orthorhombic Fr₂CuVS₄ in Fddd; r²SCAN+rVV10; field gradient Vzz (Fr): -13.1 ×10²¹ V/m²; field gradient's asymmetry (Fr): 0.66; field gradient Vzz (Cu): -1.43 ×10²¹ V/m²; field gradient's asymmetry (Cu): 0.00; quadrupole coupling size (Cu): 7.61 MHz; highest NQR line (Cu): 3.81 MHz
monoclinic KNa₅H₆ in C2/m; r2SCAN meta-GGA; field gradient Vzz (K): 0.35 ×10²¹ V/m²; field gradient's asymmetry (K): 0.97; quadrupole coupling size (K): 0.509 MHz; highest NQR line (K): 0.292 MHz
hexagonal Hf₃Zr₃NiBi₂ in P6̄2m; r2SCAN meta-GGA; field gradient Vzz (Hf): -10.1 ×10²¹ V/m²; field gradient's asymmetry (Hf): 0.25; quadrupole coupling size (Hf): 822 MHz; highest NQR line (Hf): 175 MHz; field gradient Vzz (Zr): 6.48 ×10²¹ V/m²; field gradient's asymmetry (Zr): 0.82
hexagonal YAu₆Zn₆ in P6/mmm; r2SCAN meta-GGA; field gradient Vzz (Y): 2.70 ×10²¹ V/m²; field gradient's asymmetry (Y): 0.00; field gradient Vzz (Zn): 2.32 ×10²¹ V/m²; field gradient's asymmetry (Zn): 0.73; quadrupole coupling size (Zn): 6.86 MHz; highest NQR line (Zn): 1.90 MHz
hexagonal Au₂Zn₃Sn₂ in P6₃/mmc; r2SCAN meta-GGA; field gradient Vzz (Sn): 1.22 ×10²¹ V/m²; field gradient's asymmetry (Sn): 0.00
monoclinic KTl₂BSe₃ in P2₁/m; r²SCAN+rVV10; field gradient Vzz (B): 2.10 ×10²¹ V/m²; field gradient's asymmetry (B): 0.11; quadrupole coupling size (B): 2.06 MHz; highest NQR line (B): 1.03 MHz
monoclinic Zr₂V₄Sn₃C₃ in C2/c; r2SCAN meta-GGA; field gradient Vzz (Zr): 1.25 ×10²¹ V/m²; field gradient's asymmetry (Zr): 0.74; quadrupole coupling size (Zr): 5.31 MHz; highest NQR line (Zr): 1.47 MHz
Ca3Cu4Ga2 in C2/m; r2SCAN meta-GGA; field gradient Vzz (Ga): 6.51 ×10²¹ V/m²; field gradient's asymmetry (Ga): 0.30; quadrupole coupling size (Ga): 26.9 MHz; highest NQR line (Ga): 13.7 MHz
hexagonal Er₃CuGeS₇ in P6₃; r2SCAN meta-GGA; field gradient Vzz (Cu): 9.60 ×10²¹ V/m²; field gradient's asymmetry (Cu): 0.00; quadrupole coupling size (Cu): 51.1 MHz; highest NQR line (Cu): 25.5 MHz; field gradient Vzz (Ge): -1.52 ×10²¹ V/m²; field gradient's asymmetry (Ge): 0.00
monoclinic Cs₂TlLaF₆ in P2₁/c; r2SCAN meta-GGA; field gradient Vzz (La): 2.59 ×10²¹ V/m²; field gradient's asymmetry (La): 0.18; quadrupole coupling size (La): 12.9 MHz; highest NQR line (La): 2.75 MHz
orthorhombic Pd₅Au₆Zn in Immm; r2SCAN meta-GGA; field gradient Vzz (Zn): 1.80 ×10²¹ V/m²; field gradient's asymmetry (Zn): 0.29; quadrupole coupling size (Zn): 5.31 MHz; highest NQR line (Zn): 1.57 MHz
orthorhombic TiP₂Se₆ in Fdd2; r²SCAN+rVV10; field gradient Vzz (Ti): -1.79 ×10²¹ V/m²; field gradient's asymmetry (Ti): 0.09; quadrupole coupling size (Ti): 10.7 MHz; highest NQR line (Ti): 2.29 MHz; field gradient Vzz (P): 0.48 ×10²¹ V/m²; field gradient's asymmetry (P): 0.30
orthorhombic Pt₃Bi₂ in Ibam; r2SCAN meta-GGA; field gradient Vzz (Bi): 23.0 ×10²¹ V/m²; field gradient's asymmetry (Bi): 0.32; quadrupole coupling size (Bi): 234 MHz; highest NQR line (Bi): 38.7 MHz
tetragonal RhPd₁₂Cu₃ in P4/mmm; r2SCAN meta-GGA; field gradient Vzz (Rh): -1.54 ×10²¹ V/m²; field gradient's asymmetry (Rh): 0.00
orthorhombic CrUS₃ in Pnma; r2SCAN meta-GGA; field gradient Vzz (Cr): 0.94 ×10²¹ V/m²; field gradient's asymmetry (Cr): 0.07; quadrupole coupling size (Cr): 3.42 MHz; highest NQR line (Cr): 1.71 MHz
trigonal CsPuSnI₆ in P312; r²SCAN+U; field gradient Vzz (Cs): -2.16 ×10²¹ V/m²; field gradient's asymmetry (Cs): 0.20; quadrupole coupling size (Cs): 0.179 MHz; highest NQR line (Cs): 0.038 MHz; field gradient Vzz (Sn): -0.82 ×10²¹ V/m²; field gradient's asymmetry (Sn): 0.37
trigonal CaMnSbO₆ in P3̄1c; r²SCAN+U; field gradient Vzz (O): 5.71 ×10²¹ V/m²; field gradient's asymmetry (O): 0.73; quadrupole coupling size (O): 3.53 MHz; highest NQR line (O): 0.977 MHz
C16H16N2O in P21; r²SCAN+rVV10; field gradient Vzz (O): -13.5 ×10²¹ V/m²; field gradient's asymmetry (O): 0.47; quadrupole coupling size (O): 8.34 MHz; highest NQR line (O): 2.40 MHz
rhombohedral tricobalt tellurate in R3; r²SCAN+U; field gradient Vzz (Te): 0.49 ×10²¹ V/m²; field gradient's asymmetry (Te): 0.00
tetragonal CaZrAs in I4/mmm; r2SCAN meta-GGA; field gradient Vzz (Ca): -1.49 ×10²¹ V/m²; field gradient's asymmetry (Ca): 0.00; quadrupole coupling size (Ca): 1.47 MHz; highest NQR line (Ca): 0.315 MHz; field gradient Vzz (Zr): -1.02 ×10²¹ V/m²; field gradient's asymmetry (Zr): 0.36
TiSi2-type titanium digermanide; r2SCAN meta-GGA; field gradient Vzz (Ti): -1.93 ×10²¹ V/m²; field gradient's asymmetry (Ti): 0.40; quadrupole coupling size (Ti): 11.5 MHz; highest NQR line (Ti): 2.43 MHz; field gradient Vzz (Ge): -10.5 ×10²¹ V/m²; field gradient's asymmetry (Ge): 0.44
orthorhombic titanium dioxide in Pnma; r2SCAN meta-GGA; field gradient Vzz (Ti): 2.09 ×10²¹ V/m²; field gradient's asymmetry (Ti): 0.09; quadrupole coupling size (Ti): 12.5 MHz; highest NQR line (Ti): 2.67 MHz [experimental value: TiO2 (I41/amd): quadrupole coupling 4.79 MHz (for Ti, for ⁴⁹Ti, at room temperature, by nuclear magnetic resonance, on a powder); TiO2 (P42/mnm): field gradient asymmetry 0.19 (for Ti, at room temperature, by nuclear magnetic resonance, on a powder)]
tetragonal thulium oxyiodide in P4/nmm; r²SCAN+rVV10; field gradient Vzz (O): 0.60 ×10²¹ V/m²; field gradient's asymmetry (O): 0.00; quadrupole coupling size (O): 0.373 MHz; highest NQR line (O): 0.112 MHz; field gradient Vzz (I): -5.14 ×10²¹ V/m²; field gradient's asymmetry (I): 0.00
orthorhombic PaTeClO₆ in Imma; r2SCAN meta-GGA; field gradient Vzz (Pa): -55.4 ×10²¹ V/m²; field gradient's asymmetry (Pa): 0.60; field gradient Vzz (Te): 6.31 ×10²¹ V/m²; field gradient's asymmetry (Te): 0.26; field gradient Vzz (Cl): 61.3 ×10²¹ V/m²; field gradient's asymmetry (Cl): 0.06